compound	symmetry	system	theory	remark	net spin moment [μB per atom]	experiment
Ca₄SnBi₄ intermetallic	Pc	-	r2SCAN	-	0.00	-
MnZnCu2Te4	P-42m	-	r2SCAN	not the ground state	0.00	-
nickel zinc boride (Ni₆Zn₂B)	Fm-3m	-	r2SCAN	-	0.05	-
barium iron selenide (BaFe₂Se₃)	Pnma	-	r²SCAN+D3	in its own antiferromagnetic order	0.00	-
NiO	R-3m	-1% uniaxial strain along [1-100]	r²SCANh	-	0.00	-
Ba2LaFeO6	Fm-3m	-	r²SCAN+SOC	not the ground state	0.30	-
cerium nickel germanide (CeNi₉Ge₄)	I4/mcm	-	r2SCAN	-	0.00	-
Cs3Cr2Br7	I4/mmm	-	r²SCAN+U+rVV10	-	0.67	-
yttrium manganese aluminum oxide (YMnAlO₅)	Pbam	-	r²SCAN+U	-	0.00	-
CoPd₂PtNi₄ intermetallic	P4/mmm	-	rMS-RPBEl	-	0.74	-
MnNiAl₂ intermetallic	I4/mmm	-	r2SCAN	-	0.00	Ni0.5Mn0.5Al (alloy, Pm-3m): saturation moment per atom 0.385 μB (4 K, vibrating sample magnetometry)
PtAg	P63/mmc	-	r2SCAN	-	0.00	-
BaSm2O3	P-3m1	on the lattice of BaLa2O3	LDA	-	1.91	-
β-SiB₃	-	-	r2SCAN	-	0.00	-
LiFe₃Ni₁₂ intermetallic	Im-3m	-	r2SCAN	-	1.07	-
Sc₄Mg₃Ag₃ intermetallic	P6₃/mmc	-	r2SCAN	the magnetic order is undecided	0.14	-